AgAsSeS (Pm, monoclinic) | r2SCAN | Se 4p-band center vs. EF (occupied states) -3.66 eV | 3p-projected electron count per S site in the occupied bands 4.7 | S 3p-band center vs. EF (occupied states) -3.42 eV
CsSbS6 (P2_1/c, monoclinic) | HSE06 | calculated energy gap 2.31 eV [measured: band gap = 2.25 eV (experimental gap quoted from McCarthy and Kanatzidis)]
hexagonal cesium nickel trifluoride (P6_3/mmc, hexagonal) | r²SCAN+U | square root of the per-axis mean-square displacement (MSD) of Cs at 0 K 0.050 Å | square root of the per-axis mean-square displacement (MSD) of Ni at 0 K 0.046 Å | square root of the per-axis mean-square displacement (MSD) of F at 0 K 0.066 Å
IrPt2 (P-3m1, trigonal), 193Ir Mössbauer spectroscopy | r2SCAN | Ir isomer shift relative to Ir metal -0.37 mm/s
MoTi2Al (Fm-3m, cubic) | PBEsol | volume 15.5 Å³ per atom
CuAgAu2 (P4/mmm, tetragonal) | r2SCAN | heat of formation -0.02 eV/atom
TiPd7 (Fm-3m), -1.5% biaxial strain in the (001) plane | EAM (force field) (remark: without LO-TO splitting) | maximum zone-center phonon frequency (no LO-TO splitting) 276 cm^-1
TiN2O6F2 (P-3m1) | HSE06+D3 | calculated direct band gap 3.010 eV | hole effective mass (harmonic mean over directions) 2.000 m0
Sr3Al4O9 (P-1, triclinic) | r2SCAN | heat of formation -3.30 eV/atom
La6SnO12 (P-1), (111) surface, ending in 3 O over O | r2SCAN | perpendicular relaxation of the outermost oxygen atoms away from the slab's central plane -0.17 Å
wolframite-type magnesium tungsten oxide (P2/c, monoclinic) | PBE+D3 | static εr 14.0 [measured: static permittivity = 18 (298 K, component eps11, 5-500 kHz)]
Sr2Ir3Sn5 (Ibam) | r2SCAN | volume 23.1 Å³ per atom
Ca2TeF2 (P-3m1, trigonal), -1% biaxial strain in the (11-20) plane | PBEsol | average electron effective mass 0.54 m0
Ni2O(SO4) (C2/m) | r2SCAN | calculated Eg^dir 1.44 eV
Zr6WGa2 (P-62m, hexagonal) | r2SCAN | electronic DOS at the Fermi energy 0.62 per eV per atom
MgFeRh4Al2 (P4/mmm, tetragonal) | r2SCAN | bulk modulus 193 GPa
Pr3Si6N11 (P4bm, tetragonal) | r2SCAN | optical dielectric constant 5.11 | ionic contribution to the dielectric constant 7.83 | refr. index 2.26 | birefringence 0.075 | normal-incidence reflectance below the band gap 0.149 | electronic contribution to the polarizability 34.4 Å³ per formula unit
BaAg3Ga (Fmm2, orthorhombic) | r2SCAN | heat of formation -0.24 eV/atom
hauerite (MnS2) (Pa-3) | HSEsol | unit-cell edge length a 6.029 Å [measured: a = 6.101 Å (pyrite, 301 K, X-ray diffraction)]
Y3Au3Sb4 (I-43d, cubic), Ho_Y defect, in the growth that favours it most | r²SCAN with HSE06 band edges | defect formation enthalpy with the Fermi energy at midgap 0.07 eV
InGa4As5 (Cm, monoclinic), neutral V_As defect (site 3 of 5), 30-atom cell, from the pure elements | optB88-vdW (remark: doubtful: it includes the strain energy of another functional's geometry) | formation energy E_f 2.49 eV
NaY11C6 (Cm, monoclinic) | r2SCAN | calculated energy gap 0.00 eV
Ba2PCl (R-3m, rhombohedral) | r²SCAN+rVV10 | effective mass of electrons in the (001) plane 0.49 m0 | effective electron mass in the c direction 0.46 m0
L21 FeCo2Ge | PET-OMat-S (machine-learned potential) | wavenumber of the lowest-lying optical phonon at the Brillouin zone centre (negative if imaginary) 194.0 cm^-1
AgBi2SnSe4 (P2/m, monoclinic) | r²SCAN+rVV10 | Sn 5s-band center vs. EF (occupied states) -6.74 eV | 5p-projected electron count per Sn site in the occupied bands 1.9 | 4p-projected electron count per Se site in the occupied bands 4.5 | Se 4p-band center vs. EF (occupied states) -3.95 eV
BaPdBiSb (Cmcm, orthorhombic) | r²SCAN+rVV10 | Im ε_inter at ħω = 0.5 eV 62 | Im ε_inter at ħω = 0.75 eV 34 | Im ε_inter at ħω = 1 eV 22 | Im ε_inter at ħω = 1.25 eV 16 | Im ε_inter at ħω = 1.5 eV 14 | Im ε_inter at ħω = 2 eV 11
B2PAs (P-4m2, tetragonal), +1.5% biaxial strain in the (100) plane, other dimensions held | HSE06 | calculated direct band gap 1.915 eV | strain energy Es 7.346 meV per atom | direction-averaged in-plane stress σip (positive for tension) 6.066 GPa
Ti4Nb3 (I4/mmm) | r2SCAN | electronic DOS at the Fermi energy 1.21 per eV per atom
Pd3S8 (R-3, rhombohedral) | r2SCAN | bulk modulus 76 GPa
HgNiPuO6 (C2/c) | r²SCAN+U | 5f-projected electron count per Pu site in the occupied bands 4.8 | mean energy of the filled plutonium 5f states measured from the valence band edge -2.06 eV | 2p-projected electron count per O site in the occupied bands 4.6 | mean energy of the filled oxygen 2p states measured from the valence band edge -2.71 eV
La2Pd3AuAl4 (P-4m2, tetragonal) | r2SCAN | single-crystal elastic constant C11 152 GPa | single-crystal elastic constant C12 61.9 GPa | single-crystal elastic constant C13 92.0 GPa | single-crystal elastic constant C33 133 GPa | single-crystal elastic constant C44 32.1 GPa | single-crystal elastic constant C66 4.9 GPa
MgRu4Sn6 (I-42m, tetragonal) | r2SCAN | average imaginary part of the interband relative permittivity (800–2500 nm) 17